Simulation summary

* YPdCu$_4$ intermetallic [F$\bar{4}$3m]: r2SCAN volume per atom 14.4 Å³ per atom
* cesium gold antimonide CsAuSb [P6$_3$/mmc]: r2SCAN D$_{calc}$ 6.73 g/cc, atomization energy per atom 2.67 eV atom⁻¹, DOS at E$_F$ 0.64 per eV per atom
* cesium tin oxide Cs$_2$Sn$_2$O$_3$ [P2$_1$]: r²SCAN+rVV10 heat of formation -1.60 eV atom⁻¹
* AlB2-type yttrium diboride: r²SCAN+SOC (ρλ)_ab 10.96 10⁻¹⁶ Ω m², ρλ product along [001] 15.04 10⁻¹⁶ Ω m²
* stishovite (SiO2) [P42/mnm]: PBEsol unit cell dimension a 4.186 Å, lattice parameter c 2.675 Å, D$_{calc}$ 4.257 g/cc, mean nearest-neighbour (NN) spacing 1.763 Å, smallest separation between any silicon atom and another atom 1.763 Å [experiment: a = 4.179, c = 2.665 Å (stishovite, 298 K, X-ray diffraction), density = 4.3 g/cm³ (stishovite, approximate)]
* rubidium tantalum telluride RbTaTe$_3$ [P6$_3$/mmc]: r2SCAN net magnetic moment μ 0.00 μB per atom
* BeZnS2 [P3m1], +3% uniaxial strain along [0001]: WC volume per atom 17.0 Å³ per atom
* anti-Ruddlesden–Popper Ca$_4$As$_2$O: r2SCAN calculated band gap E$_g$ 1.58 eV
* rocksalt lithium hydride, at 5 GPa: PBEsol Hill shear modulus 56.41 GPa, Young's modulus E in the Hill approximation 125.6 GPa, elastic stiffness constant C$_{11}$ 132.2 GPa, elastic stiffness constant C$_{12}$ 15.06 GPa, elastic stiffness constant C$_{44}$ 55.02 GPa [experiment: LiH (Fm-3m) at ambient pressure: shear modulus = 36.5 GPa (polycrystal, 298 K, 7Li isotope, Voigt average of single-crystal constants, ultrasound), Young's modulus = 77.6 GPa (powder, ultrasonic pulse-echo), C11 = 67.2 GPa (298 K, adiabatic, 7Li isotope), C12 = 15 GPa (single crystal, 298 K, natural Li isotopes, adiabatic); LiH (NaCl type, Fm-3m) at ambient pressure: C44 = 46.2 GPa (single crystal, 298 K, 7Li isotope, ultrasonic)]
* As$_2$Se$_2$S [R$\bar{3}$m]: r²SCAN+rVV10 D$_{calc}$ 5.10 g/cc, E$_{hull}$ (compound itself excluded from the hull) 44 meV per atom, atomization energy per atom 3.03 eV atom⁻¹
* Li2BrO2(ClO2) [Cm]: r2SCAN high-frequency dielectric constant ε$_∞$ 2.63
* rocksalt lead selenide, +1.2% uniaxial strain along [001]: PBE CBM effective mass 0.13 m_0 [experiment: unstrained PbSe (Fm-3m): electron mass = 0.07 m_e (300 K)]
* scandium lead selenide ScPb$_3$Se$_4$ [Pm$\bar{3}$m]: PBE volume per atom 27.9 Å³ per atom
* NaKSiO$_3$ [P31m]: r2SCAN heat of formation -2.43 eV atom⁻¹
* Y$_7$Pt$_3$ intermetallic [P6$_3$mc]: r2SCAN square root of the Fermi-surface average of v_F² 1.21 10⁵ m/s
* cesium molybdenum rhenium oxide Cs$_9$Mo$_6$Re$_5$O$_{40}$ [P2], no spin: r2SCAN volume per atom 22.8 Å³ per atom